Calculated properties

Cs2RbHg2F7 in I4/mmm by r2SCAN → enthalpy of formation -2.3 eV per atom
YTiIr₂ in P4/mmm, #123 by SCAN+rVV10 → enthalpy of formation -1.0 eV per atom
Ba₂SrAl₂Ge₂ in Immm, #71 by r2SCAN → enthalpy of formation -0.6 eV per atom
Ba₂Mn₂FeCoP₄ in C222, #21 by PBEsol → enthalpy of formation -0.9 eV per atom
CaRuFeP₂ in I-4m2, #119 by SCAN → enthalpy of formation -0.9 eV per atom
L12 YPd₃ in Pm-3m, #221 by PET-OMat (a learned potential that was trained on PBE), at its own relaxed structure and not DFT's → enthalpy of formation -0.9 eV per atom; vs lab value: formation enthalpy -316 kJ/mol, or -0.819 eV per atom (by direct synthesis calorimetry)
Ti₂ON in P4/mmm, #123 by r2SCAN → enthalpy of formation -2.2 eV per atom
La₅Si₂As₂ in Cmce, #64 by r2SCAN+rVV10 → enthalpy of formation -1.2 eV per atom
high-temperature tetragonal NbPO₅ by PBEsol → enthalpy of formation -2.5 eV per atom
SrCu₂As₂ in I4/mmm, #139 by r2SCAN → enthalpy of formation -0.6 eV per atom
3R-CuCrO₂ by r2SCAN+U+rVV10 → enthalpy of formation -1.8 eV per atom; vs lab value: formation enthalpy -670.8 kJ/mol (delafossite 3R, powder, 298 K, third-law analysis of literature emf data with measured heat capacity)
Sr₂MnHfO₆ in I4/m, #87 by r2SCAN+U → enthalpy of formation -3.1 eV per atom
C₁₆H₂₀FeLiN in P-1, #2 by r2SCAN+rVV10 → enthalpy of formation 0.0 eV per atom
Mo₂Re₂S₅Te₃ in Pm, #6 by r2SCAN+rVV10+SOC (remark: doubtful: it includes the strain energy of another functional's geometry) → enthalpy of formation -0.5 eV per atom
YInGe2 in P4/mmm by r2SCAN → enthalpy of formation -0.4 eV per atom
TaV2N in C2/m by PET-OMat-S (machine-learned potential) → enthalpy of formation -0.8 eV per atom
Bi₂CuF₁₁ in P-1, #2 by r2SCAN → enthalpy of formation -2.0 eV per atom
Mg₆Pd₂Pt in P-3m1, #164 by r2SCAN → enthalpy of formation -0.5 eV per atom
SrAg₂Ga in Pnma, #62 by r2SCAN → enthalpy of formation -0.3 eV per atom
MnFe₄ in I4/m, #87 by r2SCAN → enthalpy of formation 0.1 eV per atom
Ba₆Ge₂₅ clathrate by PBEsol → enthalpy of formation -0.3 eV per atom
GdSiBr in P-3m1 by r2SCAN+rVV10 → enthalpy of formation -1.4 eV per atom
Cd₃WN₄ in I-42m, #121 by PBEsol → enthalpy of formation 0.0 eV per atom
K2SbAsS4 in Pc by r2SCAN → enthalpy of formation -0.8 eV per atom